InP4N7 (space group Pmn2_1) was studied in DFT (r2SCAN) (remark: signs depend on the cell's orientation), where its electrons' part of the Pockels coefficient (r33) equals -0.71 pm/V, its electrons' part of the Pockels coefficient (r51) equals 1.20 pm/V, its electrons' part of the Pockels coefficient (r13) equals 1.14 pm/V, its electrons' part of the Pockels coefficient (r23) equals 0.34 pm/V and its electrons' part of the Pockels coefficient (r42) equals 0.34 pm/V.
ScIrGa4 (space group Cmcm) was studied in DFT (r2SCAN), where its absorption of a small sphere in water (400 to 700 nm) equals 12 μm²/μm³ and its absorption of a small sphere in water (700 to 1350 nm) equals 4.3 μm²/μm³.
La2Mg4NiCu (space group Amm2) was studied in DFT (r2SCAN), where its unscreened plasma energy of free electrons equals 2.95 eV, its least unscreened plasma energy over polarisations equals 2.31 eV, its lowest plasmon equals 11.43 eV, its plasmonic quality −ε1/ε2 at 633 nm equals 0.37, its sunlight absorbed by an opaque piece equals 37 % and its daylight through a 10 nm film equals 22 %.
CaYPt2Ga4 (space group Amm2) was studied in DFT (r2SCAN), where its states at Fermi level with spin-orbit coupling equals 0.40 per eV per atom.
Within DFT (r2SCAN), BiCrO4F (space group C2/m) is found to have a strongest Raman line of 885 cm-1, a strongest Raman line percent of area of 19, a strongest Raman line efficiency of 870 ×10⁻⁹ per cm per sr, a total Raman efficiency of 4500 ×10⁻⁹ per cm per sr and a mean electronic permittivity of 4.28.
Within r2SCAN+rVV10, Pd2Te3 (space group Cmcm) is found to have an energy above hull of 89 meV/atom, a cohesive energy of 3.55 eV/atom, a density of 7.07 g/cm³ and a formation energy with spin-orbit coupling of -0.261 eV/atom.
Within r2SCAN+rVV10 with HSE06 band edges, a vertical MoSeTe/HfSSe heterostructure of monolayers (remark: unreliable, as it has next to no gap; this method failed a lab check: barrier for holes) is found to have a hole barrier from the lower sheet into the upper of -1.11 eV.
Within DFT (r2SCAN), SrAgIO6 (space group P312) is found to have a formation energy of -0.96 eV/atom.
LaBiFe2O6 (space group R3) was studied in DFT (r2SCAN), where its density equals 7.53 g/cm³, its energy above competing phases equals 15 meV/atom and its cohesive energy equals 5.38 eV/atom.
Within DFT (r2SCAN), a Mo2C/GaN(000-1) Schottky junction is found to have an interface energy of 0.92 J/m².
CaYbH2Cl2 (space group P4mm) was studied in DFT (r2SCAN), where its rms displacement at 298 K (Cl, c) equals 0.112 Å and its rms displacement at 298 K (Cl, perpendicular to c) equals 0.100 Å.
When MnSe (F-43m) is measured, the band gap is 3.4 eV (film). zincblende MnSe (space group F-43m) was studied in hybrid DFT (HSE06), where its calculated least direct gap equals 3.26 eV.
Within r2SCAN+U, Rb4CoO4 (space group P-1) is found to have a nearest neighbours (Co–O) of 1.81 Å and a nearest neighbours (Rb–O) of 2.70 Å.
A (100) slab of CsOH·2H2O (space group Pca2_1) (terminated by OH over H and OH, from the bulk band edges) was studied in DFT (r2SCAN), where its surface ionization energy equals 6.67 eV.
Within HSE06 + SOC, HgCdS (43.75% Hg)/MgSe (substrate: InP(001)) is found to have an electron barrier from the first layer into the second of 1.739 eV, a hole barrier from the first layer into the second of 0.517 eV, a calculated first layer's gap of 1.268 eV and a calculated second layer's gap of 3.524 eV.
Within G0W0 and the Bethe-Salpeter equation, for the lowest exciton, which may be dark or indirect, vacancy-ordered double perovskite Cs2SnBr6 (space group Fm-3m) (on the r2SCAN+rVV10 structure) is found to have a calculated optical gap of 2.96 eV.